First-principles data

| Formula | Space group | Case | Theory | Remark | Result | measured |
|---|---|---|---|---|---|---|
| tetragonal NiCe₂O₂Se₂ | #115 | - | r2SCAN meta-GGA | - | unscreened intraband plasma energy 1.06 eV; minimum unscreened ħω_p over polarizations 0.64 eV; lowest plasmon energy ħω_pl 15.50 eV; absorptance averaged over the solar spectrum in the opaque limit 69 %; daylight transmittance of a 10 nm film 65 %; bandwidth of hyperbolic dispersion 0.00 eV | - |
| triclinic PbNaP₃O₉ | #2 | - | r²SCAN shifted to the HSE06 gap + spin-orbit coupling | - | refractive index at 51° from [001] at a wavelength of 589 nm 1.70; real part of the refractive index at 589 nm with the electric field 34° off the a axis 1.72; refractive index at 589 nm for light polarized at 44° to b 1.74 | - |
| L21 SnTiCo₂ | - | - | optB88-vdW | - | a-axis length 6.076 Å | a = 6.077 Å |
| hexagonal SnPdPr | #189 | - | r2SCAN meta-GGA | - | CIELAB lightness L* 75; colour parameter a* 3; yellowness (b*) 0.00; metric chroma C*ab 3 | - |
| laitakarite (Bi₄Se₂S) | - | - | optB86b-vdW | - | atomic volume 30 Å³ per atom | - |
| YbAl2S4 | Cccm | - | r2SCAN meta-GGA | - | RMS atomic displacement (Yb, a axis, 298 K) 0.126 Å; b-axis RMS displacement of Yb at 298 K 0.110 Å; rms thermal displacement of Yb atoms parallel to c at 298 K 0.104 Å; RMS atomic displacement (Al, a axis, 298 K) 0.076 Å; b-axis RMS displacement of Al at 298 K 0.101 Å; rms thermal displacement of Al atoms parallel to c at 298 K 0.102 Å | - |
| tetragonal CuTiHf | #107 | - | GGA-PBEsol | without LO-TO splitting | maximum zone-center phonon frequency (no LO-TO splitting) 247 1/cm | - |
| fergusonite LaNbO4 | C2/c | - | GGA-PBEsol | - | calculated minimum direct band gap 3.816 eV | optical gap 4.35 eV (from a fit that allows for excitons, at an unstated temperature, by diffuse reflectance, on a powder) |
| orthorhombic PbBaO₃ | #74 | - | r²SCAN+rVV10 | - | atomic volume 16 Å³ per atom | volume 15.44 Å³/atom (diffraction) |
| tetragonal GaPt₉Ti₂ | #123 | - | r2SCAN meta-GGA | - | atomic volume 15 Å³ per atom | - |
| monoclinic Ti₃Ca₂O₈ | #12 | Tiᵢ defect, at the allowed chemical potentials that minimize its formation energy | r²SCAN with HSE06 band edges | further charges may be stable | formation energy ΔEf with the Fermi level at the center of the bandgap -3.72 eV | - |
| tetragonal Ni₂MgO₄ | #88 | - | r²SCAN+U shifted to the HSE06 gap | - | RI (long-wavelength limit) 2.41; high-frequency dielectric constant ε∞ 5.83; 589 nm refractive index 2.76; optical anisotropy Δn in the long-wavelength limit 0.088; Δn(589 nm) 0.017; direct absorption onset at α = 1 μm⁻¹ 2.41 eV | - |
| orthorhombic In₃Ag₂Ba₃ | #63 | - | r2SCAN meta-GGA | - | DOS at EF 0.83 per eV per atom | - |
| hexagonal Co₁₁Dy₃B₄ | #191 | - | r2SCAN meta-GGA | - | energy above the hull (EAH) 36 meV per atom; density ρ 9.28 g cm⁻³; total magnetic moment μ_tot excluding 4f electrons 10.36 μB per formula unit | - |
| hexagonal TlHf₂C | #194 | CB electrons | r²SCAN + spin-orbit coupling | The undoped crystal's own electrons and holes change the coefficient by 10 μV/K or more up to 10²¹ per cm³ at 300 K, up to 10²¹ at 600 K and up to 10²¹ at 900 K, and the second set's often at heavier doping and lower temperature too. Those values, of which some even have their sign reversed, hang on the overlap, and on giving electrons and holes the same relaxation time. r2SCAN can close a real gap. HSE06 gives these bands no gap | thermopower at 900 K for a doping level of 1e+18 cm⁻³ 16 uV/K; thermopower at 900 K for a doping level of 1e+19 cm⁻³ 16 uV/K; thermopower at 900 K for a doping level of 1e+20 cm⁻³ 16 uV/K; thermopower at 900 K for a doping level of 1e+21 cm⁻³ 14 uV/K | - |
| orthorhombic Na₂CoPO₄F | #60 | - | r²SCAN+U | - | net magnetic moment μ 0.0 μB/atom | - |
| SrIr3Cu2 | P6/mmm | - | r2SCAN meta-GGA | - | mean Sr Bader volume 16.3 Å3; mean Ir Bader volume 20.1 Å3; mean Cu Bader volume 12.0 Å3 | - |
| AgAlTeSe | I212121 | Se vacancy | r²SCAN+rVV10 with HSE06 band edges | - | PL band width W(300 K) for hole capture by the -1 state 0.24 eV | - |
| BaCu(SeO3)2 | C2/c | (010) surface, ending in half a plane of O over half a plane of O and 2 O | r2SCAN meta-GGA | - | local magnetic moment of the topmost Cu atoms 0.63 Bohr magnetons | - |
| Ag2Au3Sn2 | C2/m | - | r2SCAN meta-GGA | - | absorptive part of the interband relative permittivity at 3 eV 9.3; absorptive part of the interband relative permittivity at 5 eV 4.1 | - |
| triclinic PuCrBaN₄ | #2 | - | r2SCAN meta-GGA | - | energy above the hull (EAH) 37 meV per atom; atomization energy per atom 5.03 eV/atom; density ρ 7.16 g cm⁻³; spin-orbit-corrected formation energy per atom -1.060 eV/atom | - |
| rhombohedral Ga₅Mg₆N | #167 | - | PET-OMat-S (machine-learned potential) | - | Hill shear modulus 15.36 GPa; Young's modulus (Voigt–Reuss–Hill average) 41.51 GPa; elastic stiffness coefficient c11 60.89 GPa; elastic stiffness coefficient c12 36.42 GPa; elastic stiffness coefficient c13 39.79 GPa; elastic stiffness coefficient c33 66.16 GPa | - |
| Ca4AgAl | P4/mmm | - | r2SCAN meta-GGA | - | Bader partial charge averaged over Ca sites 1.14 e; Bader partial charge averaged over Ag sites -2.43 e; Bader partial charge averaged over Al sites -2.15 e | - |
| NiCo2SiO4 | Cm | - | r²SCAN+U shifted to the HSE06 gap | - | calculated blueshift of the absorption onset from the bandgap 1.38 eV; direct absorption onset at α = 10 μm⁻¹ 2.37 eV; linear absorption coefficient (direct transitions, 589 nm) 0.00 per μm; photovoltaic efficiency limit of a 0.5 μm film from direct optical transitions 4.8 % | - |